1. Ni3Pd11Sb2 in Pmmn, (100) surface: r2SCAN meta-GGA electron work function 4.78 eV
2. RuCu$_2$Al$_3$ (1 0 1) in P4/mmm, 14.2 Å film: r2SCAN meta-GGA electron work function 4.50 eV
3. L12 TiPt3 in Pm-3m, (100) surface, ending in TiPt over 2 Pt: r2SCAN meta-GGA electron work function 4.91 eV [observed: TiPt3 (Pm-3m): work function 5.02 eV (single crystal, (111) face, ultraviolet photoelectron spectroscopy)]
4. CaZrBi in P4/nmm, (001) surface: r2SCAN+rVV10 electron work function 2.45 eV
5. Mg$_4$RhCu (1 1 0) in I422, outermost layer a half layer of Mg, subsurface Mg: r2SCAN meta-GGA electron work function 3.34 eV
6. V2Mn5Co2Al3 in I-4m2, (100) surface: r2SCAN meta-GGA electron work function 4.70 eV
7. 2H-niobium ditelluride (0001): r2SCAN+rVV10 electron work function 5.18 eV
8. NbMo$_7$ (1 1 2) in P4/mmm: r2SCAN meta-GGA electron work function 4.50 eV
9. InAu2SnBi in C2/m, (001) surface, 8.1 Å film: r2SCAN meta-GGA electron work function 4.13 eV
10. PdAuCuSn$_2$ (11-20) in P3m1, 6.6 Å film: DFT (PBEsol) electron work function 4.54 eV
11. skutterudite Ru4CeP12, (211) slab, P termination above P, P, P and Ru2P2: r2SCAN meta-GGA electron work function 5.15 eV
12. SrCu$_2$Ni$_2$F$_{12}$ (1 0 0) in Pn-3: r2SCAN+U electron work function 7.66 eV
13. BaMg$_2$Sn$_2$ (0 0 1) in P4/nmm, outermost layer a half layer of Ba, subsurface Sn: r2SCAN meta-GGA electron work function 3.03 eV
14. Sc$_4$C$_2$As (0 0 1) in Cmcm, outermost layer Sc, subsurface C: r2SCAN meta-GGA electron work function 2.92 eV
15. BaCu$_3$Se$_3$ (1 0 3) in Immm: r2SCAN meta-GGA electron work function 4.44 eV
16. CoNiCu$_2$ (11-20) in P3m1, 6.2 Å film: r2SCAN meta-GGA electron work function 4.42 eV
17. Pb$_8$Te (0001) in R-3m: r2SCAN meta-GGA electron work function 4.73 eV
18. AgMgO$_2$ (1 3 0) in Cmmm, outermost layer a half layer of AgMg, subsurface O: r2SCAN meta-GGA electron work function 4.58 eV
19. Rh$_2$Pd (0001) in P-3m1, 19.8 Å film: r2SCAN meta-GGA electron work function 5.30 eV
20. Hf$_2$ZnSi, slab model of the (010) surface, about 9 Å thick (on the ordered crystal's own axes), with Hg for the outermost Zn: HSE03 electron work function 4.27 eV
21. Zr2Co2In in P4/mbm, (110) surface: r2SCAN meta-GGA electron work function 4.03 eV
22. Ti$_2$Pt$_2$GaBi (0 0 1) in I-42d, outermost layer a half layer of Pt, subsurface Ti: r2SCAN meta-GGA electron work function 4.07 eV
23. C14 TiZn$_2$ (10-10) in P6$_3$/mmc: DFT (PBEsol) electron work function 4.43 eV
24. Ag4TeSe5 in I4/m, (001) surface, ending in Ag4TeSe5 over Ag4TeSe5: r2SCAN meta-GGA electron work function 4.86 eV